Computed values

## Ag2 Ge1 S3 [Cmc2<sub>1</sub>], germanium 3d core state, reference: germanium, in space group 227
r²SCAN results
core-level binding energy referenced to the VBM: 30.28 eV
shift in binding energy: 0.92 eV
core-level binding energy shift due to initial-state effects: 0.69 eV
final-state contribution to the CLS: 0.23 eV

## Ge1 Y2 Zn1 [P2<sub>1</sub>/m]
r²SCAN results
Ge 4p electron count per atom (filled states): 3.5
occupied Ge 4p band center relative to the Fermi level: -2.22 eV

## B1 Mg3 N3 [P4/mmm], biaxial ε<sub>∥</sub> = +0.75%, (100) plane
r²SCAN results
frequency of the lowest Γ-point optical mode (negative values denote imaginary frequencies): 151.0 1/cm

## ordered Mg<sub>0.5</sub>Hg<sub>0.5</sub>Se [P3m1], same cell size and shape as MgHgS<sub>2</sub>
PET-MAD-S 1.6 (machine-learned potential) results
remark: without LO-TO splitting
maximum zone-center phonon frequency (no LO-TO splitting): 349 1/cm

## Y2Cu4As5 [I4/mmm]
r2SCAN+rVV10 results
atomic volume: 17.5 Å³ per atom

## Fe2 Pd8 Zr1 [C2/m]
r²SCAN results
mean Bader effective charge Q<sub>B</sub> of Zr: 1.82 e
mean Bader effective charge Q<sub>B</sub> of Fe: 0.78 e
mean Bader effective charge Q<sub>B</sub> of Pd: -0.42 e

## L10 VPt, uniaxially strained by -1% along [001]
PBEsol+D3(BJ)-ATM results
frequency of the lowest Γ-point optical mode (negative values denote imaginary frequencies): 189.5 1/cm

## Se2 Si1 [P2<sub>1</sub>/c], at T = 300 K
r2SCAN+rVV10 results
intragranular κ<sub>lat</sub> along the a axis (grain size 100 nm): 0.70 W/m-K
intragrain lattice thermal conductivity along b for a grain size of 100 nm: 2.1 W/m-K
κ<sub>L</sub> along c in a single 100 nm grain: 3.0 W/m-K

## As4 Cu4 La3 O2 [I4/mmm]
r²SCAN results
remark: metallic, and in good metals electrons carry most of the heat
B/G ratio: 2.10
longitudinal sound velocity: 4.53 km/s
transverse sound velocity: 2.44 km/s
average acoustic velocity: 2.73 km/s
Debye temperature: 309 K
glass limit of κ<sub>lat</sub>: 0.76 W/m-K

## ZrNb2Ru [Immm]
r²SCAN results
Zr 4d PDOS at E<sub>F</sub> (states/eV/Zr atom): 0.47
Nb 4d PDOS at E<sub>F</sub> (states/eV/Nb atom): 0.50
Ru 4d PDOS at E<sub>F</sub> (states/eV/Ru atom): 0.22

## Ge2 Ni1 [I4/mmm]
r2SCAN-L results
remark: doubtful: it includes the strain energy of another functional's geometry
enthalpy of formation: 0.28 eV atom⁻¹

## eta-AuSn<sub>4</sub> [Ccce]
r²SCAN results
a: 6.550 angstrom
lattice parameter b: 11.928 angstrom
c-axis length: 6.540 angstrom
experiment: a = 6.516 Å (298 K, Bond X-ray diffractometry, on the paper's own axes)